BiLi7S2 (space group P4_12_12, tetragonal); r2SCAN+rVV10; formation energy -1.12 eV/atom
Cu2Hf4S (space group C2/m, monoclinic); r2SCAN meta-GGA; Cu–Cu nearest-neighbor distance 2.44 Å; shortest Hf–S bond length 2.47 Å
InFr3Sb2 (space group Ibam, orthorhombic); r2SCAN+rVV10; formation energy -0.55 eV/atom
CaZrS3O12 (space group R3c, rhombohedral); r2SCAN meta-GGA; electron density-of-states effective mass 11 m₀; effective density of states in the conduction band at 300 K 8.8e+20 cm⁻³; energy of the next conduction band above the lowest one 0.00 eV; m_h* 14 m₀; m*_DOS,h 16 m₀; 300 K effective density of valence-band states N_V 1.6e+21 cm⁻³
calcium selenite (space group Pnma, orthorhombic); r2SCAN meta-GGA; formation energy -2.02 eV/atom
(11-20)-oriented Bi2AsS surface (space group R-3m, rhombohedral), film 6.0 angstroms in thickness; TM; work function Φ 4.37 eV
Tl2PoCl6 (space group P2_1/c, monoclinic); r2SCAN+rVV10; average Bader volume per Tl atom 31.2 Å³; average Bader volume per Po atom 18.1 Å³; average Bader volume per Cl atom 30.1 Å³
SnInMgCa (space group Pmmm, orthorhombic); r2SCAN meta-GGA; density of states at the Fermi level 0.33 per eV per atom
Pt5Co (space group C2/m, monoclinic); r2SCAN meta-GGA; bulk modulus B 250 GPa
palladium diselenide (space group P2_1/c, monoclinic); DFT-LDA (remark: doubtful: it relaxed to a cell whose proportions differ from the given one's by over 8%); average volume per atom 19.6 Å³ per atom [experiment: PdSe2 (Pbca): volume = 21.20 Å³/atom (diffraction)]
SrYPd2P2 (space group P-3m1); r2SCAN meta-GGA; average Bader volume per Sr atom 18.4 Å³; average Bader volume per Y atom 14.7 Å³; average Bader volume per Pd atom 21.7 Å³; average Bader volume per P atom 22.9 Å³
Al2Ni4Ti3 (space group P-3m1, trigonal); r2SCAN meta-GGA; free-carrier plasma energy without interband screening 2.30 eV; position of the lowest plasmon resonance 16.29 eV; solar absorptivity of the opaque material 44 %; visible light transmission (VLT) through a 10 nm film 22 %; hyperbolic spectral bandwidth Δ(ħω) 0.00 eV; mean imaginary part of the interband dielectric function from 800 to 2500 nm 41
ScTa2C2 (space group C2/c); r2SCAN meta-GGA; Sc-3d N(E_F) per eV per Sc atom 0.44; Ta-5d N(E_F) per eV per Ta atom 0.55; C-2p N(E_F) per eV per C atom 0.092
ZnCo2Y2 (space group Immm, orthorhombic); r2SCAN meta-GGA; V_zz at the Y nucleus 7.19 ×10²¹ V/m²; quadrupole asymmetry parameter for yttrium 0.71; V_zz at the Co nucleus -3.43 ×10²¹ V/m²; quadrupole asymmetry parameter for cobalt 0.65; magnitude of the Co quadrupole coupling constant 34.9 MHz; frequency of the uppermost Co NQR line 7.14 MHz
CoFe2Ti3 (space group P4/mmm, tetragonal); r2SCAN with spin–orbit coupling; MAE per unit volume -0.064 MJ/m³; magnetocrystalline anisotropy energy -0.011 meV per magnetic atom; spin contribution to the magnetization 0.15 T
Al2IrNiCo2Fe2 (space group P-4m2, tetragonal); r2SCAN meta-GGA; saturation magnetization 1.25 T; spin polarization at the Fermi level -20 %
PdNiSr6 (space group P-31c, trigonal); r2SCAN meta-GGA; V_zz at the Sr nucleus -5.62 ×10²¹ V/m²; magnitude of the Sr quadrupole coupling constant 41.5 MHz; frequency of the uppermost Sr NQR line 6.89 MHz
praseodymium oxyselenide (space group P-3m1, trigonal), holes in the valence band; r2SCAN with spin–orbit coupling; absolute Seebeck coefficient S(T = 300 K) at doping level N = 1e+18 cm⁻³ 491 μV K⁻¹; absolute Seebeck coefficient S(T = 300 K) at doping level N = 1e+19 cm⁻³ 296 μV K⁻¹; absolute Seebeck coefficient S(T = 300 K) at doping level N = 1e+20 cm⁻³ 130 μV K⁻¹; absolute Seebeck coefficient S(T = 300 K) at doping level N = 1e+21 cm⁻³ 39 μV K⁻¹
Cd4SiGe3P4As4 (space group P1, triclinic); DFT (PBEsol); m_h* (harmonic average over directions) 0.093 m₀; ΔH_mix relative to CdSiPAs (Cc) and CdGePAs (Cc) 0.668 meV atom⁻¹
AuLiS (space group Fddd, orthorhombic); r2SCAN meta-GGA; avg. Bader charge (Li) 0.90 e; avg. Bader charge (Au) 0.04 e; avg. Bader charge (S) -0.94 e
PdMo (space group Pmma, orthorhombic); r2SCAN meta-GGA; Mo-4d N(E_F) per eV per Mo atom 0.96; Pd-4d N(E_F) per eV per Pd atom 0.42
PdTl2As4Se6S2 (space group P-1, triclinic); r2SCAN+rVV10; mass density 5.73 g/cm³; ΔE vs. competing phases 25 meV atom⁻¹
CaSr7 (space group P-6m2, hexagonal); r2SCAN meta-GGA; magnetic moment on the calcium atom -0.06 μB
H4PbNCl3 (space group R3, rhombohedral), at p = 8 GPa; DFT (PBEsol); average volume per atom 15.8 Å³ per atom